DFT results

At the optB86b-vdW level, Nd3Ni13B2 (P6/mmm) (remark: 4f moments left out) shows a Ni spin moment of 0.25 μB.
At the BEEF-vdW level, Ni2SiO4 (Fd-3m) shows a Ni spin moment of 1.58 μB. When Ni2SiO4 (Pnma) is measured, the ordered moment is 2.08 μB (for Ni, 2 K, neutron powder diffraction).
At the revTPSS level, the Ni-Ti-In compound Ni2TiIn (Fm-3m, #225) shows a Ni spin moment of 0.00 μB and a Ti spin moment of 0.00 μB.